Simulation summary

When B-Ta2O5 in C2/c (+0.5% biaxial strain in the (001) plane) is calculated with MACE-MPA-0+D3(BJ) (machine-learned potential), the mean atomic volume is 12.2 Å^3/atom. In the lab, unstrained Ta2O5 (Pmmm) shows a volume of 12.73 Å³/atom (diffraction). When a hydrogen interstitial in BaAl2Sb2O7 in R32 is calculated with r2SCAN with HSE06 band edges (remark: further charges may be stable), the 0–0 transition energy for hole capture starting from charge state -1 is 3.05 eV, the lattice reorganization energy λ (h⁺ capture, initial q = -1) is 1.50 eV, the photoluminescence peak energy for radiative recombination of a valence-band hole with the defect in charge state -1 is 1.55 eV and the PL band width W(300 K) for hole capture by the -1 state is 0.70 eV. We ran revPBE+D3 on melilite-type Ca2MgSi2O7 and found that its static dielectric constant κ is 11.2. As measured, it has a static permittivity of 8 (along c, 295 K, capacitance). We ran r²SCAN on Sr2GaNbO6 in I4/m and found that its mean atomic volume is 12.3 Å^3/atom. We ran r2SCAN-L on Au2AlBSe4 in I-4 and found that its hole conductivity effective mass (directional harmonic mean) is 0.768 m₀. When Sc4Pd3Cu in P4/mmm is calculated with r²SCAN, the n(Sc 3d) per atom summed over filled states is 1.8, the occupied Sc 3d band center relative to the Fermi level is -2.30 eV, the n(Pd 4d) per atom summed over filled states is 9.3, the occupied Pd 4d band center relative to the Fermi level is -3.74 eV, the n(Cu 3d) per atom summed over filled states is 9.7 and the occupied Cu 3d band center relative to the Fermi level is -3.34 eV. We ran r2SCAN+rVV10 with HSE06 band edges on a film of Tl(0001) on Si3N4(10−10) (β-silicon nitride structure) and found that its φBn is 3.73 eV. When Ti5CuBi3 (10-10) in P63/mcm is calculated with r2SCAN+rVV10, the surface energy per unit area is 1.20 J/m2. When Fe7Sn in Im-3m is calculated with r²SCAN, the modulus of rigidity is 68 GPa and the modulus of elasticity is 178 GPa. When CaCdSn in P-62m is calculated with HSE06 with spin–orbit coupling, the Seebeck coefficient α at 300 K without doping is -78 μV K⁻¹, the Seebeck coefficient α at 600 K without doping is -90 μV K⁻¹ and the Seebeck coefficient α at 900 K without doping is -87 μV K⁻¹. When C15H14Cl2 in P-1 is calculated with r2SCAN+rVV10, the n(C 2p) per atom summed over filled states is 3.0, the n(H 1s) per atom summed over filled states is 0.7, the occupied H 1s band center relative to the valence band maximum is -5.50 eV, the n(Cl 3p) per atom summed over filled states is 5.1 and the occupied Cl 3p band center relative to the valence band maximum is -2.75 eV. When NbWIr6 in P-3m1 (2 + 2 superlattice) is calculated with PBEsol, the D(E) averaged from about 0.4 eV below to about 0.4 eV above EF is 0.477 states/eV per atom. When Sc4FeSb in C2/c is calculated with r²SCAN, the formation energy is -0.41 eV atom⁻¹. We ran r²SCAN on GdCu2O4 in C2/c and found that its theoretical density is 7.43 g/cm³, its E_hull (compound itself excluded from the hull) is -63 meV atom⁻¹ and its cohesive energy of the solid is 5.17 eV atom⁻¹. We ran r²SCAN on BiV3O9 in C2221 and found that its n (E ∥ a) is 2.141, its refractive index for light polarized along the b axis is 2.109 and its refractive index for polarisation parallel to the c-axis is 2.048. When La2MgPt3Ga4 in P-4m2 is calculated with r²SCAN, the principal EFG component Vzz at the La site is 9.12 ×10²¹ V/m², the asymmetry parameter of the electric field gradient at La is 0.01, the magnitude of e²qQ/h at the La site is 45.4 MHz, the max. NQR freq. (La) is 9.74 MHz, the principal EFG component Vzz at the Mg site is -0.14 ×10²¹ V/m² and the asymmetry parameter of the electric field gradient at Mg is 0.00. We ran r2SCAN, against HSE06's band edges on In on Ge's site in Ge3N4 in P31c and found that its acceptor transition level relative to the valence band maximum is 1.00 eV and its energy separation between the deepest defect level and the nearest band edge is 1.00 eV. When CaPdS2O in Cmcm is calculated with HSE06, the calculated band gap is 0.00 eV. When MnV2O6 in C2/c (at a temperature of 300 K) is calculated with r2SCAN+U, the median free path of the heat carriers is 6.2 nm, the median group velocity of heat-carrying phonons is 2.5 km/s and the median phonon scattering time for heat-carrying modes is 3.1 ps. We ran r²SCAN on Pt3Se4 in Fd-3m and found that its elastic constant C11 is 159 GPa, its elastic constant C12 is 97.5 GPa and its elastic constant C44 is 32.7 GPa. When the sulfur-tin pair (S_O–Sn_Si) in α-quartz SiO2 in P3221 is calculated with PBE0, the Eb for S_O^• + Sn_Si^× → (S_O–Sn_Si)^• (energy released on pairing) is 0.65 eV and the Eb for S_O^× + Sn_Si^× → (S_O–Sn_Si)^× (energy released on pairing) is 0.86 eV. When WCrFeAl in F-43m is calculated with r²SCAN, the nearest-neighbour Cr–Al distance is 2.57 angstrom, the nearest-neighbour W–Cr distance is 2.57 angstrom and the nearest-neighbour W–Fe distance is 2.57 angstrom. We ran HSE06 on Ba4PI3 in Cmmm and found that its calculated SOC-corrected band gap is 0.00 eV. When Sc2IrO6 in P42/mnm (at 300 K) is calculated with r²SCAN, the frequency at which the normalised accumulated lattice thermal conductivity for 100 nm crystallites reaches 50% is 93 cm-1 and the frequency at which the normalised accumulated lattice thermal conductivity for 100 nm crystallites reaches 90% is 219 cm-1. When AgIO3 in Pca21 (r2SCAN+rVV10 optimized structure) is calculated with PBE0, the calculated band gap is 4.58 eV. Experimentally, it has a band gap of 3.4 eV (approximate value). When Zr2Pd2P3 in C2/m is calculated with r²SCAN, the mean ε2 over 800–2500 nm (interband only, no Drude term) is 33. When NiSeO4 in Pmn21 is calculated with HSE06, the calculated direct gap Eg^dir is 4.80 eV. When YScN2 in P4/nmm (2:2 superlattice) is calculated with PET-OMat-S (machine-learned potential), the mean atomic volume is 13.2 Å^3/atom. When InSeS in P21/c is calculated with r2SCAN with spin–orbit coupling, the Seebeck coefficient α at 900 K without doping is -376 μV K⁻¹. When Ti2Ta3B6 in Cmmm is calculated with r²SCAN, the CIELAB lightness is 75, the a* value is 1, the CIELAB yellow-blue coordinate b* is 4 and the CIE 1976 a,b chroma is 4. We ran r²SCAN on KAcO2 in R-3m and found that its principal EFG component Vzz at the O site is 1.08 ×10²¹ V/m², its asymmetry parameter of the electric field gradient at O is 0.00, its magnitude of e²qQ/h at the O site is 0.665 MHz and its max. NQR freq. (O) is 0.200 MHz. When CaCu4As2 in R-3m is calculated with r²SCAN, the bulk modulus is 90 GPa.